First-principles data

We ran the RPA on formation and cohesion (on PBEsol's orbitals) on strontium triarsenide (SrAs3) [C2/m, monoclinic] and found that its RPA formation energy is -0.62 eV per atom. When BiCdCs [P6_3/mmc, hexagonal] is calculated with r2SCAN+rVV10, the enthalpy of formation is -0.4 eV per atom. When wurtzite zinc telluride [P6_3mc, hexagonal] is calculated with PET-OMAD-S (machine-learned potential), the volume per atom is 28 A^3/atom. When it is measured, the volume is 27.59 Å³/atom (diffraction). When InGa3P4 [P-4m2] is calculated with PET-OMAD-S (machine-learned potential), the volume per atom is 21 A^3/atom. When ordered Mg0.25Zn0.75S [P3m1, trigonal] (+1% biaxial strain parallel to (0001)) is calculated with HSEsol, the theoretical band-gap energy is 3.4 eV. In experiments on Mg0.25Zn0.75S (alloy, P63mc), the band gap is 3.95 eV (film, 300 K, optical transmission). When F4La2S2Sr [I4/mmm, tetragonal] is calculated with r2SCAN, the D_calc is 5.15 g cm⁻³, the formation energy ΔEcp relative to the most competing phases is 1 meV/atom and the cohesive energy per atom is 5.84 eV per atom. We ran PBEsol on TiIrNiAl [P4mm] and found that its lowest ω_opt(Γ) (< 0 if imaginary) is 121.4 cm^-1. When Cl4ISc [C2/m, monoclinic] is calculated with r2SCAN+rVV10, the volume per atom is 28 A^3/atom. We ran r2SCAN on sodium hydrogen sulfide (NaHS) [P2_1/m, monoclinic] and found that its D_calc is 1.83 g cm⁻³, its formation energy ΔEcp relative to the most competing phases is -90 meV/atom and its cohesive energy per atom is 2.93 eV per atom. When NaHS (R-3m) is measured, the density is 1.79 g/cm³ (given as specific gravity). When sodium hexafluorophosphate (NaPF6) [R-3, rhombohedral] is calculated with r2SCAN+rVV10, the D_calc is 2.31 g cm⁻³, the formation energy ΔEcp relative to the most competing phases is 31 meV/atom and the cohesive energy per atom is 4.21 eV per atom. As measured, NaPF6 (cubic, Fm-3m) has a density of 2.505 g/cm³. We ran PBEsol+DMFT at 600 K, paramagnetic on TiBr2 [P-3m1] (double counting: following, kelvin: 600) and found that its theoretical paramagnetic-phase band gap from dynamical mean-field theory is 0.7 eV, its largest long-lived local moment along one axis in paramagnetic DMFT is 1.9 μB and its maximum DMFT instantaneous local moment √⟨m_z²⟩ is 2.10 μB. When ZrScN2 [P4/mmm] (1 + 1 superlattice) is calculated with r2SCAN, the electronic DOS in a window of about ±0.4 eV centered on the Fermi energy is 0.213 states/eV per atom. When Sr(OH)F [Cm] is calculated with r2SCAN+rVV10, the volume per atom is 12 A^3/atom. We ran r2SCAN+rVV10 on LaMnNS [P4/nmm, tetragonal] and found that its largest local moment is 3.80 μB, its μ0M is 0.00 T, its absolute value of the spin polarization at EF is 0.0 % and its E(lowest non-FM order) − E(FM) is -172 meV per magnetic atom. We ran PBEsol on BaLi2Pd2 [P4/mmm, tetragonal] and found that its D_calc is 5.90 g cm⁻³ and its density of states at the Fermi energy is 0.30 per eV per atom. When an ultrathin sheet of BiSSbTe2 [R3m, rhombohedral] (2 layers thick) is calculated with PBE+D3(BJ), the cleavage energy Ecl is 0.4 J/m2.